compound; symmetry; case; functional; result; observed
BaCo2(PO4)2; P-3; gap: own, wavelength: 589, thickness: 500; r²SCAN+U; "theoretical optical absorption edge minus bandgap 0.10 eV; theoretical E_P at the smallest direct gap 0.03 eV; index of refraction n for 589 nm light 1.68; birefringence at 589 nm 0.016"; -
tungsten disulfide; #190; -; an independent-particle absorption spectrum (r²SCAN, shifted to HSE06's gap); "theoretical optical absorption edge minus bandgap 0.91 eV; birefringence at 589 nm 0.984; index of refraction n for 589 nm light 3.68"; WS2 (P63/mmc): size of the birefringence 1.31 (roughly, optically negative, for light of 1,550 nm, by spectroscopic ellipsometry, on exfoliated multilayer flakes), refractive index 3.75 (at 1550 nm, in the basal plane, spectroscopic ellipsometry)